Simulation summary

hybrid DFT (HSE06) run on TlPSe2S (Immm) finished: theoretical lowest direct bandgap = 1.86 eV, theoretical electronic band gap Eg with SOC included = 1.85 eV, theoretical smallest direct gap including spin–orbit coupling (SOC) = 1.85 eV
hybrid DFT (HSE06) run on Sr7Mn4O13 (P21/c) finished: theoretical lowest direct bandgap = 3.63 eV
hybrid DFT (HSE06) run on NaCdAlAs2 (Cmc21) finished: theoretical lowest direct bandgap = 1.17 eV
hybrid DFT (HSE06) run on Ge2TeSe (R-3m) finished: theoretical lowest direct bandgap = 0.48 eV
hybrid DFT (HSE06) run on AlNb4Te8 (R3m) finished: theoretical lowest direct bandgap = 0.86 eV
DFT (PBEsol) run on YHf3N5 (Cmcm) finished: theoretical lowest direct bandgap = 0.50 eV, theoretical electronic band gap Eg with SOC included = 0.18 eV
HSE06+D3 run on AgAuInGaTe4 (I-4) finished: theoretical lowest direct bandgap = 0.82 eV, crystal density = 6.82 g/cc, decomposition energy ΔEd (compound minus competing phases) = 18 meV/atom
hybrid DFT (HSE06) run on Sb2O(SO4)2 (C2/c) finished: theoretical lowest direct bandgap = 4.62 eV, theoretical electronic band gap Eg with SOC included = 4.53 eV
hybrid DFT (HSE06) run on RhGeS3 (C2/m) finished: theoretical lowest direct bandgap = 1.25 eV, theoretical electronic band gap Eg with SOC included = 1.14 eV
hybrid DFT (HSE06) run on CdZnSeS (P3m1) finished: theoretical lowest direct bandgap = 2.24 eV, theoretical electronic band gap Eg with SOC included = 2.16 eV [observed: Cd0.5Zn0.5S0.5Se0.5 (wurtzite, P63mc): band gap 2.45 eV (film, 300 K, optical transmission), band gap 2.43 eV (film, 300 K, optical transmission)]
hybrid DFT (HSE06) run on RbMnSbTe3 (P21/m) finished: theoretical lowest direct bandgap = 1.80 eV, theoretical electronic band gap Eg with SOC included = 1.41 eV
hybrid DFT (HSE06) run on Ca2CdAs2 (Cm) finished: theoretical lowest direct bandgap = 1.38 eV, theoretical electronic band gap Eg with SOC included = 1.30 eV [observed: band gap 1.0 eV (UV/vis absorption)]